DFT results

Within r2SCAN+U, Mn3GdRa4O12 in R-3m is found to have a calculated energy band gap of 0.0 eV.
Within WC, NpYSb2 in P4/mmm is found to have a calculated energy band gap of 0.0 eV.
Within HSE06, EuCaH2Br2 in P4mm is found to have a calculated energy band gap of 2.8 eV.
bismuth cobaltite in Pnma was studied in HSE06, where its calculated energy band gap equals 2.0 eV. Experimentally, BiCoO3 (tetragonal perovskite, P4mm) has a band gap of 1.7 eV (powder, soft X-ray emission and absorption).
Within HSE06, Mn5SSe3Te in R3m (remark: not the ground state) is found to have a calculated energy band gap of 1.0 eV.
Within r2SCAN, the (110) surface of In2Ge in Fm-3m (7.2 Å film) is found to have a calculated energy band gap of 0.0 eV.
Within SCAN, InB7P6As2 in P3m1 (under biaxial strain of -0.8% in the (0001) plane) is found to have a calculated energy band gap of 0.0 eV.
WNi2 in Immm was studied in r2SCAN, where its calculated energy band gap equals 0.0 eV.
WTiCaBa3O9 in P6_3mc was studied in HSE06, where its calculated energy band gap equals 4.5 eV.
The (10-10) surface of Sr2LaTe3 in P-3m1 (11.9 Å film) was studied in MVS, where its calculated energy band gap equals 0.0 eV.
Within HSE06, LiBBr4 in P-42c is found to have a calculated energy band gap of 5.9 eV.
Ca2CoIrO6 in P21/c was studied in r2SCAN+U, where its calculated energy band gap equals 0.8 eV.